| Formula | Symmetry | System | experiment | Theory | Remark | Result |
|---|---|---|---|---|---|---|
| Be3CdSe2Te2 | C2 | - | - | r2SCAN | - | formation energy -0.63 eV/atom |
| PbK₂GeBr₆ | R3, No. 146 | - | - | LDA | doubtful: it relaxed to a cell whose proportions differ from the given one's by over 8%; without LO-TO splitting | highest zone-center phonon 159 cm-1 |
| intermetallic Co₃Ga₇ | Im3̄m, No. 229 | - | - | r2SCAN | - | mean Bader basin volume (Co) 13.5 Å³; mean Bader basin volume (Ga) 15.2 Å³ |
| SrCd₂Sb₂ (strontium cadmium antimonide) | P3̄m1, No. 164 | - | - | BEEF-vdW | - | formation energy -0.52 eV/atom |
| Zr3Ti2In3 | P63/mcm | - | - | r2SCAN | - | electrons per atom (filled shells, Zr 4d) 3.0; band centre from the Fermi level (filled shells, Zr 4d) -1.23 eV; electrons per atom (filled shells, Ti 3d) 2.8; band centre from the Fermi level (filled shells, Ti 3d) -1.08 eV; electrons per atom (filled shells, In 5s) 1.1; band centre from the Fermi level (filled shells, In 5s) -5.79 eV |
| AgAl4 | I4/mmm | - | - | LDA | - | volume 15.7 Å³/atom |
| NiBa₂TeO₆ | Fm3̄m, No. 225 | - | NiBa2TeO6 (R-3m): volume 13.87 Å³/atom (diffraction) | r2SCAN+U | - | volume 13.4 Å³/atom |
| vlodavetsite (Ca₂Al(SO₄)₂ClF₂·4H₂O) | - | p-type conduction | - | r2SCAN with spin–orbit coupling | The holes are so heavy that they may hop rather than move in bands, which the calculation assumes | highest power factor over relaxation time (300 K) 1.7 ×10¹⁰ W/(m K² s); highest power factor over relaxation time (600 K) 1.5 ×10¹⁰ W/(m K² s); highest power factor over relaxation time (900 K) 1.6 ×10¹⁰ W/(m K² s) |
| BaZn2P2 | I4/mmm | - | - | r2SCAN | - | mean on site force constant (Ba) 45 N/m; mean on site force constant (Zn) 81 N/m; mean on site force constant (P) 113 N/m |
| YScInN₃ (yttrium scandium indium nitride) | I4mm, No. 107 | +1.6% biaxial strain in the (001) plane, other dimensions held | - | DSH | - | theoretical smallest direct gap 1.955 eV |
| CsVIO6 | P312 | - | - | r2SCAN shifted to the HSE06 gap | - | onset of direct absorption at 1 per μm 3.08 eV; theoretical onset above band gap 0.13 eV; onset of direct absorption at 10 per μm 3.31 eV; direct absorption at 589 nm 0.00 per μm; efficiency of an ideal solar cell 0.5 μm thick by direct absorption 3.4 % |
| (212)-oriented NiSi contact on (001)-oriented silicon, with boron substituted for silicon at the interface | - | 1.69×10¹⁴ per cm² | - | r2SCAN | the Fermi level reaches a band edge; an idealized interface; this method failed its lab check | shift of the electron barrier (doped less clean) 0.17 eV |